DFT results

crystal	space group	method	result	experimental value
KBe₂H₅	C2	hybrid DFT (HSE06)	calculated direct gap E_g^dir 6.62 eV; bandgap calculated with spin–orbit coupling (SOC) 5.82 eV	-
Ba₂ThO₄	Pbam	hybrid DFT (HSE06)	calculated direct gap E_g^dir 4.69 eV	-
MnSn₅Se₆	C2/m	hybrid DFT (HSE06)	calculated direct gap E_g^dir 0.55 eV	-
Bi₄O₇	P1̄	hybrid DFT (HSE06)	calculated direct gap E_g^dir 2.53 eV; bandgap calculated with spin–orbit coupling (SOC) 2.33 eV; mass density 9.13 g/cm³; E_hull (compound itself excluded from the hull) 4 meV per atom	band gap = 1.89 eV (optical gap quoted from earlier work)
KIrCl₆	C2/c	hybrid DFT (HSE06)	calculated direct gap E_g^dir 1.21 eV	-
CsKZrSe₃	C2/c	hybrid DFT (HSE06)	calculated direct gap E_g^dir 2.56 eV; bandgap calculated with spin–orbit coupling (SOC) 2.39 eV	-
BaAl₂O₃(TeO₃)	P2₁2₁2₁	DFT (r2SCAN)	calculated direct gap E_g^dir 4.16 eV	-
Ag₂MnSnCl₆	R3̄	hybrid DFT (HSE06)	calculated direct gap E_g^dir 3.89 eV; bandgap calculated with spin–orbit coupling (SOC) 3.78 eV	-
CrMoO₄Cl	C2/m	hybrid DFT (HSE06)	calculated direct gap E_g^dir 3.87 eV	-
Rb₅Cl₂F₃	C2/m	hybrid DFT (HSE06)	calculated direct gap E_g^dir 6.56 eV; bandgap calculated with spin–orbit coupling (SOC) 6.55 eV	-
BaICl (barium chloroiodide)	Pnma	hybrid DFT (HSE06)	calculated direct gap E_g^dir 5.45 eV; bandgap calculated with spin–orbit coupling (SOC) 5.18 eV	-
Ca₂CrN₃	C2/c	hybrid DFT (HSE06)	calculated direct gap E_g^dir 1.45 eV	-